DFT results

Within SevenNet-l3i5 (machine-learned potential), LiRuO3 [R-3c] is found to have a bulk modulus K of 172 GPa.
Within r2SCAN, Re2IrAl2 [I4/mmm] is found to have a bulk modulus K of 269 GPa.
Within PBEsol, ordered Ge0.5Sn0.5Se0.5Te0.5 [R-3m] is found to have a bulk modulus K of 56 GPa.
Within PBEsol, Pb2CdS3 [Immm] is found to have a bulk modulus K of 65 GPa.
V4Mo3Al [P4/mmm] was studied in r2SCAN, where its bulk modulus K equals 213 GPa.
Within r2SCAN, Sc4Pt2AgGa [R-3m] is found to have a bulk modulus K of 119 GPa.
Within r2SCAN, ordered Mg0.5Zn0.5S [Pna2_1] is found to have a bulk modulus K of 68 GPa.
La4GaSnGe4 [P4/m] was studied in PET-OMat-S (machine-learned potential), where its bulk modulus K equals 57 GPa.
RhSiSe3 [R-3] was studied in r²SCAN+rVV10, where its bulk modulus K equals 44 GPa.
ordered MnSe1.5S0.5 [Pm] was studied in r²SCAN+rVV10, where its bulk modulus K equals 36 GPa.
Rb2Ge2O3 [I2_13] was studied in r²SCAN+rVV10, where its bulk modulus K equals 36 GPa.
ordered HfSb0.5As0.5 [P6_3/mmc] was studied in r2SCAN, where its bulk modulus K equals 121 GPa.
Ag3Zn3Al [P63/m] was studied in r2SCAN, where its bulk modulus K equals 105 GPa.
Within r2SCAN, Cu2HgGeSeS3 [Cm] is found to have a bulk modulus K of 73 GPa.
Within r²SCAN+rVV10, CaAg2GeSe4 [I222] is found to have a bulk modulus K of 41 GPa.
Within r²SCAN+U, ZnTi2(PO4)3 [R-3c] is found to have a bulk modulus K of 145 GPa.
Within r2SCAN, PdUSe3 [Pnma] is found to have a bulk modulus K of 69 GPa.
W2Pt2AlCu [P21/m] (2 + 2 superlattice) was studied in EAM (force field), where its bulk modulus K equals 138 GPa.
Within r2SCAN, LuSc2Ge3 [Cmcm] is found to have a bulk modulus K of 95 GPa.
Within r2SCAN, ordered Ba0.5Ca0.5Pt4B [P6/mmm] is found to have a bulk modulus K of 171 GPa.
B2Al2N3As [Pmm2] was studied in SevenNet-l3i5 (machine-learned potential) (remark: doubtful: it relaxed to a cell whose proportions differ from the given one's by over 8%), where its bulk modulus K equals 138 GPa.
Within r2SCAN, Sr2NiZnN [P4/mmm] is found to have a bulk modulus K of 61 GPa.
As measured, MoSe2 (P63/mmc) has a bulk modulus of 45.7 GPa (2H, high-pressure X-ray diffraction). 2H-MoSe2 [P63/mmc] was studied in r²SCAN+rVV10, where its bulk modulus K equals 48 GPa.
In the lab, ZnP2 (P21/c) shows a bulk modulus of 64.5 GPa (single crystal, ultrasonic velocities). Within r2SCAN, β-ZnP2 [P2_1/c] is found to have a bulk modulus K of 76 GPa.